First-principles data

crystal  symmetry  method  axial thermal expansivity (1/a)(da/dT) at 300 K [ppm/K]  α$_{b}$ (300 K) [ppm/K]  linear thermal expansion coefficient along the c axis at 300 K [ppm/K]  experiment
olivine-type CaMgGeO$_{4}$  -  r2SCAN meta-GGA  10.3  11.1  6.6  -
wurtzite InN  P6$_{3}$mc, hexagonal  r2SCAN meta-GGA  3.9  3.9  3.8  linear thermal expansion coefficient = 3.8 10⁻⁶/K (in the basal plane, 295 K), linear thermal expansion coefficient = 2.85 10⁻⁶/K (wurtzite, along c, 260 K)
3R β-CuSCN  R3m  r2SCAN meta-GGA  23.0  23.0  -5.8  -
Ca2Mn3O8  C2/m  r2SCAN+U  7.6  8.0  5.7  -
ZrTiAs  I4/mmm, tetragonal  r2SCAN meta-GGA  9.9  9.9  4.1  -
Mo$_{3}$B$_{2}$  P4/mbm, tetragonal  r2SCAN meta-GGA  5.9  5.9  6.3  -
BaTi$_{6}$O$_{13}$  P-1, triclinic  r2SCAN meta-GGA  10.4  7.4  8.7  -